Computed values

According to a Pourbaix diagram (r2SCAN, with tabulated energies of ions and oxides), AlGdO<sub>3</sub> perovskite (pH: 7) has a Gibbs free energy relative to the stable Pourbaix phases at 0 V and pH 7 of 0.08 eV per atom and a fraction of atoms, not counting oxygen and hydrogen, that pass into solution or the gas phase at pH 7 and a potential of 0 V of 50 %.
According to a Pourbaix diagram (r2SCAN, with tabulated energies of ions and oxides), Al<sub>20</sub>Mg<sub>2</sub>Ca (P4/nmm) (pH: 7) has a Gibbs free energy relative to the stable Pourbaix phases at 0 V and pH 7 of 4.54 eV per atom and a fraction of atoms, not counting oxygen and hydrogen, that pass into solution or the gas phase at pH 7 and a potential of 0 V of 13 %.